Compound, Symmetry, Theory, Remark, Result, observed
Ca2DyNbO6, Pc, HSE, 4f levels left out, computed least direct gap 5.51 eV, -
CuGaTeSe, R3m, r2SCAN+SOC, "The undoped crystal's own electrons and holes change the coefficient by 10 μV/K or more up to 10²⁰ per cm³ at 300 K, up to 10²¹ at 600 K and up to 10²¹ at 900 K, and the second set's often at heavier doping and lower temperature too. Those values, of which some even have their sign reversed, hang on the overlap, and on giving electrons and holes the same relaxation time. r2SCAN can close a real gap. HSE06 gives these bands no gap", "undoped conductivity over relaxation time (a, 300 K) 54 ×10¹⁸ per Ω m s; undoped conductivity over relaxation time (a, 600 K) 64 ×10¹⁸ per Ω m s; undoped conductivity over relaxation time (a, 900 K) 76 ×10¹⁸ per Ω m s; undoped conductivity over relaxation time (c, 300 K) 28 ×10¹⁸ per Ω m s; undoped conductivity over relaxation time (c, 600 K) 33 ×10¹⁸ per Ω m s; undoped conductivity over relaxation time (c, 900 K) 38 ×10¹⁸ per Ω m s", -
rock-salt europium selenide, -, r2SCAN0, -, lattice constant a 6.216 Å, a = 6.191 Å
Mg2V2Rh5Al, R-3m, r²SCAN, the magnetic order is undecided, net moment 0.00 μB per atom, -